Simulation summary

At the rVV10 level, nitrogen (space group C2221, #20) (remark: without LO-TO splitting) shows a top optical phonon of 2318 cm⁻¹. As measured, N2 (Pa-3) has a highest zone-centre phonon of 2328 cm⁻¹ (Raman).
According to r2SCAN, In3AlNSb3 (space group Amm2, #38) (under +4.5% shear between [010] and [001]) has a mean distance to the nearest neighbour of 2.426 Å, a shortest distance from In to its first shell of neighbours of 2.213 Å and a longest distance from In to its first shell of neighbours of 2.389 Å.
At the r2SCAN with HSE06 band edges level, the Co_Ta defect in Sr2InTaO6 (space group C2/m, #12) shows an emission width at 300 K (electron capture at charge -1) of 0.57 eV.
According to HSE06, Pb substituting for Sn (site 1 of 2) in NaLiSn2Br6 (space group R3) (1 in 6) has a theoretical widest gap near the Fermi level of 3.402 eV and a theoretical gap between filled and empty levels of 3.402 eV.
According to r2SCAN, Hf3Co2Zn3 (space group P-62m, #189) has a largest atomic moment of 0.78 μB, a magnetisation of 0.00 T, a size of the spin polarisation at Fermi level of 0.00 % and a lead of parallel spins over the best other order of -18 meV per magnetic atom.
According to r2SCAN+D3(BJ), ordered W0.25Mo0.75Se2 (space group P-6m2, #187) (-2% biaxial strain parallel to (0001)) has a volume of 19.9 Å³ per atom.
According to r2SCAN, Pt4NiAg (space group P4/mmm) (spins ferromagnetic) has a theoretical band gap of 0.00 eV.
According to r2SCAN+rVV10 shifted to the HSE06 gap, Rb2PbBr6 (space group Fm-3m, #225) has a refractive index at long wavelengths of 2.08, an electronic permittivity of 4.34, a refractive index at 589 nm of 2.18, an onset of direct absorption at 1 per μm of 1.46 eV, a theoretical onset above band gap of 0.46 eV and an onset of direct absorption at 10 per μm of 2.26 eV.